Simulation summary

* O (Cmcm), at 3 GPa: r²SCAN+D3(BJ) (remark: doubtful) unit cell dimension a 7.101 angstrom, average nearest-neighbour interatomic distance 1.202 angstrom, shortest O nearest-neighbour distance 1.202 angstrom, longest O bond length in the first coordination shell 1.202 angstrom, volumetric change -11.88 %
* tetragonal ZnIn2SnP4 (I-42m): hybrid DFT (HSE06) unit cell dimension a 5.785 angstrom, lattice parameter c 11.59 angstrom, density ρ 4.605 g/cm³, average nearest-neighbour interatomic distance 2.462 angstrom, average bond length from In to its 4 closest atoms 2.545 angstrom
* Ti3Ni4 (I4/mmm): DFT (r2SCAN) unit cell dimension a 3.077 angstrom, lattice parameter c 19.14 angstrom, density ρ 6.936 g/cm³, average nearest-neighbour interatomic distance 2.495 angstrom
* TmNi2B2C (I4/mmm): revTPSS unit cell dimension a 3.459 angstrom, lattice parameter c 10.418 angstrom; vs measured: a = 3.494, c = 10.613 Å (diffraction)